Calculated properties

When P-4m2 Si3Ge(112) [diamond structure (110)] on Pbca HfO2(010) is calculated with r2SCAN+rVV10 with HSE06 band edges, the valence offset (film less substrate) is 5.01 eV and the conduction offset (film less substrate) is -0.17 eV. We ran DFT (PBEsol) on tetragonal Li$_{2}$InGaSe$_{4}$ in I$\bar{4}$ (+2% axial strain in the [001] direction) and found that its static permittivity is 9. We ran r2SCAN+rVV10 on orthorhombic CuSbS$_{2}$(001)/tetragonal Sr$_{2}$ZnN$_{2}$(001) and found that its work of separation is 1.13 J/m², its shortest distance across is 1.87 Å and its interface dipole is 2.94 eV. We ran r2SCAN+U+rVV10 on tetragonal CuCoBr$_{4}$ in I$\bar{4}$ and found that its energy above hull is 77 meV/atom and its density is 4.32 g/cm³. We ran r2SCAN+rVV10 on monoclinic CuSi$_{2}$P$_{3}$ in Cc and found that its volume is 18 Å³ per atom. When CrFeP in P21/m is calculated with r2SCAN meta-GGA, the energy of formation is -0.5 eV per atom. When Cu2MnAlTe4 in I-42m is calculated with r2SCAN+rVV10, the sizes of spin moments (with spin-orbit coupling, Mn) is 4.21 μB and the net spin moment (with spin-orbit coupling) is 4.07 μB per formula unit. When p-type transport in low-temperature GeS$_{2}$ in Fdd2 is calculated with r2SCAN + SOC (remark: The holes are so heavy that they may hop rather than move in bands, which the calculation assumes), the Seebeck coefficient at 900 K (doping 1e+18 per cm³) is 844 μV/K, the Seebeck coefficient at 900 K (doping 1e+19 per cm³) is 645 μV/K, the Seebeck coefficient at 900 K (doping 1e+20 per cm³) is 447 μV/K and the Seebeck coefficient at 900 K (doping 1e+21 per cm³) is 248 μV/K. We ran linear response in r2SCAN on cubic PdAu$_{3}$Be$_{4}$ in Im$\bar{3}$m and found that its electron-phonon coupling λ is 0.67. We ran r2SCAN meta-GGA on tetragonal TiTa$_{4}$Fe$_{5}$ in P4/mmm (remark: metallic, and in good metals electrons carry most of the heat) and found that its bulk over shear modulus is 2.20, its longitudinal sound speed is 4.98 km/s, its transverse sound speed is 2.65 km/s, its mean sound speed is 2.96 km/s, its Debye temperature is 365 K and its minimum lattice thermal conductivity is 0.98 W/(m K). When Fr2HF in I41/amd is calculated with r2SCAN+rVV10, the electron density of states mass is 1.6 m_e, the effective density of conduction states at 300 K is 5.2e+19 per cm³, the distance to the next conduction band is 0.00 eV, the hole mass is 0.84 m_e, the hole density of states mass is 3.0 m_e and the effective density of valence states at 300 K is 1.3e+20 per cm³. When tetragonal CuRuO$_{4}$ in I4$_{1}$/a is calculated with r2SCAN+U+rVV10, the states at the Fermi level is 0.33 per eV per atom. We ran r2SCAN meta-GGA on CsZn4As2P in P4/mmm and found that its nearest neighbours (Zn–As) is 2.48 Å, its nearest neighbours (Zn–P) is 2.58 Å and its nearest neighbours (Cs–As) is 3.76 Å. We ran r2SCAN+rVV10 on the (110) surface of HfOS in P213 and found that its surface energy is 1.2 J/m². We ran r2SCAN+rVV10 on CoC6O2N6H8 in C2/m and found that its mean spins with what they induce (Co) is 3 μB. When C15b AuBe$_{5}$ is calculated with r2SCAN meta-GGA, the bulk modulus is 145 GPa. When monoclinic ZrTa$_{5}$C$_{6}$ in C2/m is calculated with r2SCAN meta-GGA, the density is 12.99 g/cm³, the energy above competing phases is 1 meV/atom, the cohesive energy is 8.35 eV/atom and the states at Fermi level is 0.30 per eV per atom. When orthorhombic ZnInAlO$_{4}$ in Cmcm is calculated with r2SCAN meta-GGA, the rms displacement along one axis at 298 K (Zn) is 0.085 Å, the rms displacement along one axis at 298 K (In) is 0.064 Å, the rms displacement along one axis at 298 K (Al) is 0.065 Å and the rms displacement along one axis at 298 K (O) is 0.077 Å. We ran HSE06 hybrid DFT on orthorhombic TlPbTa$_{3}$O$_{7}$(TeO$_{3}$)F$_{2}$ in P2$_{1}$2$_{1}$2$_{1}$ and found that its theoretical band gap is 4.7 eV. We ran AFQMC on tetragonal CClN in I4mm and found that its cohesive energy is 4.217 eV/atom. We ran r2SCAN meta-GGA on monoclinic TiNi$_{6}$Al$_{3}$ in P2$_{1}$/m and found that its states at the Fermi level is 0.58 per eV per atom. When tetragonal Y$_{2}$Ni$_{3}$RhP$_{4}$ in P$\bar{4}$m2 is calculated with r2SCAN meta-GGA, the density is 6.60 g/cm³. When tetragonal In$_{4}$AlP$_{5}$ in I$\bar{4}$m2 is calculated with HSE06 hybrid DFT, the theoretical smallest direct gap is 1.845 eV. Measurements on Al0.2In0.8P (P63mc) find a band gap of 1.8 eV (nanostructure, 300 K, broad cathodoluminescence peak assigned to the shell). When YMgNi4 in F-43m is calculated with r2SCAN meta-GGA, the hydrostatic bulk modulus is 132 GPa.